Computed values

RPBE run on ordered Ga₀.₅Al₀.₅N, thin (11-20)-oriented layer, about 8 Å thick, with In for the outermost Ga finished: E_vac − E_CBM = 3.63 eV
AM05 run on ordered CdS₀.₇₅Te₀.₂₅ (space group #166), (11-20) surface, 3.9 Å film finished: E_vac − E_CBM = 3.89 eV
LAK run on ordered AlAs₀.₅Sb₀.₅ (space group #160), (11-20) surface, 10.6 Å film finished: E_vac − E_CBM = 4.18 eV
DFT (LDA) run on ordered Sn₀.₂₅Ge₀.₇₅ (space group #156), (11-20) surface, 6.2 Å film, hydrogen-capped finished: E_vac − E_CBM = 3.22 eV
DFT-PBEsol run on cuprite (Cu₂O), (1 1 1) surface, 4.9 Å film finished: E_vac − E_CBM = 4.44 eV [experiment: Cu2O (cuprite, Pn-3m): surface electron affinity 3.1 eV (300 K, approximate)]
DFT-PBE run on InGa₂As₃ (space group #119), (1 0 0) surface, 4.2 Å film finished: E_vac − E_CBM = 3.93 eV
DFT (r2SCAN) run on LiAsSe₂ (space group #12), (1 1 0) surface, 16.2 Å film (remark: doubtful: the cells may differ in a second way, such as a distortion that only some of them made, so their differences needn't come from the stated change) finished: E_vac − E_CBM = 4.69 eV
DFT-PBE run on tetradymite-type Bi₂Se₂Te, two-dimensional (2D) nanosheet, 1 layer finished: E_vac − E_CBM = 4.53 eV
DFT (LDA) run on KCaCO₃F (space group #187), (11-20) surface, 10.3 Å film finished: E_vac − E_CBM = 2.13 eV
PBE0@PBE run on tetragonal AgGaS₂, (1 1 0) surface, 4.1 Å film finished: E_vac − E_CBM = 3.27 eV
BLYP run on anti-CdCl2-type Cs₂O, (11-20) surface, 18.6 Å film finished: E_vac − E_CBM = 0.52 eV [experiment: Cs2O (R-3m): surface electron affinity 0.6 eV]
DFT (LDA) run on HfSiO₄ (space group #65), (0 1 0) surface, 6.5 Å film finished: E_vac − E_CBM = 5.72 eV
PBE+D3 run on GaAl4P2Sb3 (space group R3m), (11-20) surface, 6.2 Å film finished: E_vac − E_CBM = 4.81 eV
HSEsol run on chalcopyrite AgInSe₂ (space group #122), (1 1 0) surface, 6.4 Å film finished: E_vac − E_CBM = 4.11 eV
DFT-PBEsol run on Na₄TlCl₄Br (space group #166), (11-20) surface, 8.1 Å film finished: E_vac − E_CBM = 2.31 eV
PBE+D3 run on NaLaO₂ (space group #141), (1 1 0) surface, 8.5 Å film finished: E_vac − E_CBM = 1.65 eV
DFT (r2SCAN) run on Al₅In₃Ga₄Te₂Se₁₀, two-dimensional (2D) nanosheet (remark: doubtful) finished: E_vac − E_CBM = 3.73 eV
DFT-PBE run on Ta₂Mo₂O₁₁ (space group #166), two-dimensional (2D) nanosheet, 1 layer finished: E_vac − E_CBM = 5.91 eV
DFT-PBEsol run on cotunnite-type ThS₂, (0 0 1) surface, 4.3 Å film finished: E_vac − E_CBM = 3.82 eV
hybrid DFT (HSE06) run on HfZr₂S₆, neutral V_S (next to 1 Hf and 2 Zr) in a sheet, 27-atom cell finished: E_vac − E_CBM = 4.79 eV
DFT (r2SCAN) run on GaTe, two-dimensional (2D) nanosheet, two layers, parallel, Te over Te finished: E_vac − E_CBM = 3.89 eV
PBE+D3(BJ) run on InSe, two-dimensional (2D) nanosheet, two layers, turned 180°, Se over Se finished: E_vac − E_CBM = 4.48 eV
DFT-PBE run on BaHCl (space group #129), (1 0 0) surface, 10.9 Å film finished: E_vac − E_CBM = 1.19 eV
DFT-PBEsol run on InGaSe2, sheet, +3.2% uniaxial strain along a shortest lattice vector (remark: doubtful) finished: E_vac − E_CBM = 4.38 eV
HSE06@PBE run on MoSSe, two-dimensional (2D) nanosheet, +1% biaxial strain in its plane (remark: doubtful) finished: E_vac − E_CBM = 3.54 eV
WC run on NaZnSb (space group P4/nmm), (100) surface, 8.8 Å film finished: E_vac − E_CBM = 2.94 eV
RPBE run on In2SeS, sheet, -1.5% biaxial strain in its plane (remark: doubtful) finished: E_vac − E_CBM = 4.07 eV
HSE06@PBE run on SrAgSeF (space group #129), (1 0 0) surface, 10.5 Å film finished: E_vac − E_CBM = 2.90 eV
DFT-PBEsol run on rock-salt PbTe, (0 0 1) surface, 9.7 Å film finished: E_vac − E_CBM = 3.78 eV [experiment: PbTe (Fm-3m): surface electron affinity 4.6 eV (photoemission)]
HSE06@PBE run on AgCl (space group P63mc), (10-10) surface, 14.6 Å film finished: E_vac − E_CBM = 4.72 eV [experiment: AgCl (Fm-3m): surface electron affinity 3 eV]
DFT (LDA) run on ordered MoS₁.₅Se₀.₅ (space group #12), two-dimensional (2D) nanosheet, 1 layer (remark: doubtful) finished: E_vac − E_CBM = 4.54 eV
PBE0@PBE run on InGaAlN₃ (space group #4), (1 0 0) surface, 9.8 Å film finished: E_vac − E_CBM = 3.46 eV